Calculated properties

With r²SCAN, we obtain for Sr₂Au₆Sn₃ in P-62m, hexagonal a V/N of 24.8 Å3/atom.
With rVV10, we obtain for C₂₃H₁₂F₃NO₆S₄ in P-1, triclinic (at p = 2 GPa) a V/N of 10.0 Å3/atom. When C23H12F3NO6S4 (P-1) at ambient pressure is measured, the volume is 12.19 Å³/atom (300 K, diffraction).
Calculations on SrSc₂Pd₉ in R-3m, rhombohedral with r²SCAN yield a V/N of 17.8 Å3/atom.
Calculations on α-silver gallium oxide in R-3m, rhombohedral with PET-OMat-S (machine-learned potential) yield a V/N of 12.5 Å3/atom. In the lab, AgGaO2 (Pna21) shows a volume of 13.59 Å³/atom (293 K, diffraction).
Calculations on KYNi₆O₈ in R-3, rhombohedral with PBE+U yield a V/N of 11.8 Å3/atom.
Calculations on CsTiS₂ in R3m, rhombohedral with MACE-MPA-0 (machine-learned potential) yield a V/N of 24.1 Å3/atom.
With r²SCAN, we obtain for USiS in P4/nmm, tetragonal (+2.4% biaxial strain parallel to (001)) (remark: doubtful) a V/N of 20.9 Å3/atom. Measurements on unstrained USiS (P4/nmm) find a volume of 19.59 Å³/atom (diffraction).
With PET-MAD-S 1.6 (machine-learned potential), we obtain for CsCdInP₂ in C2/m, monoclinic a V/N of 30.8 Å3/atom.
Calculations on Sr₂Mg₄CuAu in C2/m, monoclinic (superlattice with 2/2 periodicity) with GGA-PBEsol yield a V/N of 24.9 Å3/atom.
With r²SCAN, we obtain for Pb2ZrTiO6 in I4mm a V/N of 13.6 Å3/atom.
With r2SCAN+SOC, we obtain for Zr₂S in P6₃/mmc, hexagonal a V/N of 20.4 Å3/atom.
With r²SCAN, we obtain for MgZr₃Tc₂ in P4/mmm, tetragonal a V/N of 19.5 Å3/atom.